Computed values

Formula & Symmetry & Theory & Isochoric heat capacity (50 K) [J/(mol K)] & Isochoric heat capacity (100 K) [J/(mol K)] & Isochoric heat capacity (200 K) [J/(mol K)] & Isochoric heat capacity (298 K) [J/(mol K)] & Isochoric heat capacity (600 K) [J/(mol K)] & Isochoric heat capacity (1000 K) [J/(mol K)] & measured \\
\hline
Ca$_2$ScWO$_6$ & No. 14 & r2SCAN+U & 25 & 81 & 159 & 197 & 233 & 243 & - \\
MgFe(SeO$_4$)$_2$ & No. 119 & r2SCAN+U & 42 & 108 & 182 & 221 & 271 & 288 & - \\
strontium lutetium oxide (SrLu2O4) & No. 62 & r²SCAN & 28.7 & 70.0 & 122.5 & 145.6 & 166.6 & 171.5 & - \\
BaFeN$_2$ & No. 15 & r²SCAN & 22.8 & 42.8 & 67.2 & 80.4 & 94.0 & 97.6 & - \\
olivine-type LiScSiO$_4$ & - & r²SCAN & 8.4 & 39.2 & 91.0 & 120.4 & 155.4 & 167.3 & - \\
Sr$_2$VO$_4$ & No. 14 & r2SCAN+U & 31.5 & 76.3 & 121.8 & 142.1 & 164.5 & 170.8 & Sr2VO4 (I4/mmm): heat capacity = 158 J/(mol K) (280.4 K, quoted from the authors' unpublished work) \\
Cu2MnSiTe4 & I-42m & r2SCAN+rVV10 & 79.2 & 138.4 & 177.6 & 188.8 & 196.8 & 198.4 & - \\
lithium scandate (LiScO2) & No. 141 & r²SCAN & 5.6 & 24.0 & 58.8 & 76.4 & 92.8 & 97.2 & - \\
Ca$_3$C$_3$Se & No. 1 & r²SCAN & 30.1 & 76.3 & 120.4 & 137.9 & 158.9 & 167.3 & - \\
LaIr2O6 & P-31m & r²SCAN & 35.1 & 75.6 & 137.7 & 173.7 & 208.8 & 218.7 & - \\
Hf$_3$O$_3$N$_2$ & No. 8 & r²SCAN & 25.6 & 65.6 & 119.2 & 150.4 & 184.0 & 193.6 & - \\
Ni(VO)$_2$(PO$_4$)$_2$·4H$_2$O & No. 87 & r2SCAN+U & 46 & 140 & 284 & 375 & 510 & 575 & - \\